With HISS, we obtain for rhombohedral Hf2Si3C4Ge [R3m] (pressure: 6 GPa) a volume of 13.8 Å³ per atom.
Calculations on SrNi4O8 [R-3m] with r2SCAN+U yield a volume of 12.8 Å³ per atom.
With r2SCAN, we obtain for TiNi5Cu2 [I4/mmm] (-1.6% biaxial strain in the (001) plane) a volume of 11.0 Å³ per atom.
Calculations on rhombohedral Ag6SbF12 [R-3] with r2SCAN yield a volume of 15.8 Å³ per atom.
In experiments on NbO2 (I41/a), the volume is 11.68 Å³/atom (diffraction). Calculations on monoclinic NbO2 [P2_1/c] with r2SCAN yield a volume of 10.8 Å³ per atom.
With vdW-DF-cx, we obtain for Lu2Sc2O4(OH)2Se [R3m] a volume of 12.3 Å³ per atom.
With HSE06, we obtain for Cr3Sn [Pm-3n] a volume of 13.2 Å³ per atom.
As measured, YMoB4 (Pbam) has a volume of 10.51 Å³/atom (diffraction). Calculations on YMoB4 [P6/mmm] with SCAN yield a volume of 10.0 Å³ per atom.
With RPBE, we obtain for tetragonal InAlP2 [I-42d] a volume of 24.0 Å³ per atom.
With r2SCAN+U, we obtain for rhombohedral MgNi4O8 [R-3m] a volume of 10.4 Å³ per atom.
Calculations on monoclinic Mn6Fe2Co [P2_1/m] with r2SCAN yield a volume of 13.0 Å³ per atom.
With r2SCAN+D3(BJ), we obtain for monoclinic Ga8Te5S3 [Pm] a volume of 27.2 Å³ per atom.
With HSE06, we obtain for Ba2LuNbO6 [Fm-3m] a volume of 14.7 Å³ per atom.
With r2SCAN, we obtain for Eu2ZnSn3 [P63/mmc] a volume of 28.6 Å³ per atom.
Calculations on tetragonal Co2CuGe [I4/mmm] with r2SCAN yield a volume of 11.4 Å³ per atom.
Calculations on monoclinic YCu2ScTe4 [P2/m] with HSE06 yield a volume of 27.6 Å³ per atom.
Calculations on NiHfBr6 [P-31c] with r2SCAN+U yield a volume of 30.4 Å³ per atom.
With PET-OMat-S (machine-learned potential), we obtain for trigonal Gd2CN2O2 [P-3m1] (ε_biax = +0.75% in the (0001) plane) a volume of 14.9 Å³ per atom.
In the lab, C28H26Si2 (P-1) shows a volume of 11.02 Å³/atom (296 K, diffraction). Calculations on triclinic C28H26Si2 [P-1] with SevenNet-0+D3(BJ) (machine-learned potential) yield a volume of 10.8 Å³ per atom.
Calculations on YCu16Zn7AlSi7Te32 [Cm] with HSEsol yield a volume of 26.4 Å³ per atom.
With SevenNet-0 (machine-learned potential), we obtain for tetragonal SrAg2S2 [I4_1/amd] (uniaxial strain ε = +1.5% along [100]) a volume of 24.8 Å³ per atom.
Experimentally, HoPt2 (Fd-3m) has a volume of 18.19 Å³/atom (diffraction). Calculations on cubic HoPt2 [Fd-3m] with r2SCAN yield a volume of 18.4 Å³ per atom.
With TM, we obtain for rhombohedral FeIr3 [R-3m] a volume of 13.6 Å³ per atom.
Calculations on cubic ThW2 [Fd-3m] with r2SCAN yield a volume of 21.0 Å³ per atom.